BLaN2 (space group Cmc2_1, no. 36) | r2SCAN, of the electrons alone, at long wavelengths | optical index n: 2.489 | birefringence: 0.140
Br4MnNa2 (space group Cmmm, no. 65) | r2SCAN+U+rVV10 | maximum atomic magnetic moment μ_max: 4.58 μB | saturation magnetic polarisation J_s: 0.00 T | energy advantage of parallel spin alignment over the best alternative arrangement: -1 meV per magnetic atom
ThNi (space group Pnma) | r²SCAN | mean atomic volume: 21.4 Å³/atom [measured: volume = 21.61 Å³/atom (diffraction)]
PtReSc2 (space group Fm-3m, no. 225) | r2SCAN+rVV10 | mean atomic volume: 16.9 Å³/atom
CrO3Rb2 (space group Cmcm, no. 63) | r2SCAN+U | maximum atomic magnetic moment μ_max: 1.42 μB | saturation magnetic polarisation J_s: 0.00 T | energy advantage of parallel spin alignment over the best alternative arrangement: -49 meV per magnetic atom
triiron nitride (space group P6_322, no. 182) | GGA-PBE | heat of formation: -0.06 eV/atom
TiVC2 (space group P-4m2) | GGA-PBEsol | lowest optical phonon frequency at Γ (imaginary shown as negative): 208.3 cm⁻¹
CaNiO6Te (space group P312, no. 149) | r2SCAN+U | calculated E_g: 1.92 eV
bromosilane (space group Cmc2_1, no. 36) | r2SCAN+D4 | theoretical density: 2.10 g cm⁻³ | formation energy with respect to competing phases: -8 meV/atom
CsHO4W (space group P2_1/c, no. 14), window: 700 1400 | r²SCAN | wavenumber of the most intense Raman band in the 700–1400 cm⁻¹ region: 701 cm⁻¹ | Raman scattering efficiency of the strongest peak in the 700–1400 cm⁻¹ range: 651.3 10⁻⁹ per cm and steradian | total Raman scattering efficiency in the 700–1400 cm⁻¹ range (excluding LO modes): 1060.5 10⁻⁹ per cm and steradian | integrated intensity of the strongest Raman peak between 700 and 1400 cm⁻¹ relative to the whole spectrum: 33 % | highest Γ-point phonon frequency without LO–TO splitting: 3669 cm⁻¹
Cr4AlB4 (space group Immm) | r²SCAN | mean atomic volume: 8.8 Å³/atom
Cu2P2ScTl(0001) surface (space group P-3m1, no. 164) | r²SCAN | E_vac − E_F: 3.69 eV
Fe2Si3 (space group P-4c2, no. 116), +1.5% [100] uniaxial strain, lateral dimensions fixed | GGA-PBEsol (remark: doubtful) | E(ε) − E(0): 2.362 meV/atom
CaHfLu2O6 (space group Pmn2_1, no. 31) | r²SCAN | mean atomic volume: 12.0 Å³/atom
Ba3O9TiV2 (space group P-3m1, no. 164) | PBE+U | mean atomic volume: 13.4 Å³/atom
Lu3In3SiF22 (space group R-3) | r²SCAN | heat of formation: -3.54 eV/atom
Cl2F2K2Zn (space group I4/mmm, no. 139) | r²SCAN | theoretical density: 3.05 g cm⁻³ | formation energy with respect to competing phases: 16 meV/atom
CsPd6B2 (space group P-31m) | r2SCAN, from the Fermi surface | ⟨ħω_p⟩: 4.85 eV
GeSiS4 (space group I-4) | SevenNet-l3i5 (machine-learned potential) | mean atomic volume: 24.3 Å³/atom
PdAuSb2 (space group P-3m1) | PBEsol with the coupling to phonons | Sommerfeld coefficient: 5.58 mJ/(mol K²)
BaFLiS (space group R-3m, no. 166) | HSE | mean atomic volume: 21.6 Å³/atom
AlCNb2 MAX phase (space group P6_3/mmc, no. 194), at the lattice parameters of Nb2GaC | DFT-LDA | electronic DOS in a window of about ±0.2 eV centered on the Fermi energy: 0.400 states/eV per atom
AuInO2 (space group R-3m, no. 166) | r2SCAN+rVV10 | theoretical density: 9.80 g cm⁻³ | formation energy with respect to competing phases: 32 meV/atom | cohesion energy: 4.24 eV/atom
NiPtS2 (space group P4_2/m, no. 84) | GGA-PBE | mean atomic volume: 16.1 Å³/atom